{"compound": "AgAuTe4", "space_group": "P2/c", "method": "rVV10", "a-axis length [Å]": 9.142, "cell length b [Å]": 4.552, "cell length c [Å]": 10.432, "crystallographic angle β [degrees]": 124.23, "experiment": "b = 4.478 Å (X-ray structure refinement, on the paper's own axes)"}